First-principles data

PET-MAD-S 1.6 (machine-learned potential) run on Pd2AuInSn [P3m1] finished: lowest optical phonon at the zone centre (negative if imaginary) = 55.71 cm⁻¹
AM05 run on intermetallic MnFe₄Ni₁₁ [Cm] finished: density of states within about 0.4 eV of the Fermi level = 1.051 states/eV per atom, spin polarisation near the Fermi level = -46.67 %, largest spin moment on one atom = 3.079 μB
DFT-PBEsol run on L12 NbIr₃ finished: volume = 14.6 Å³ per atom [experiment: volume 14.75 Å³/atom (diffraction)]
PET-OMat-S (machine-learned potential) run on Zr₂Co₂PSb [R3m] finished: lowest optical phonon at the zone centre (negative if imaginary) = 124.2 cm⁻¹
PBEsol+D3 run on zinc-blende aluminum monophosphide [F4̄3m], under 8 GPa pressure finished: volume = 18.8 Å³ per atom
DFT-PBEsol run on K2CuBr4 [P4/mmm], on the lattice of K2PdBr4 (remark: doubtful) finished: density of states within about 0.2 eV of the Fermi level = 0.355 states/eV per atom, largest spin moment on one atom = 0.261 μB
r2SCAN+rVV10 run on Na2SnBi [P4/mmm] finished: density = 5.82 g/cm³, energy above competing phases = 58 meV/atom, cohesive energy = 2.36 eV/atom, states at Fermi level = 0.40 per eV per atom
the RPA on the volume (on PBEsol's orbitals) run on cesium mercury tin telluride (Cs₂HgSnTe₄) [I4̄2m] finished: volume by the RPA = 38.56 Å³ per atom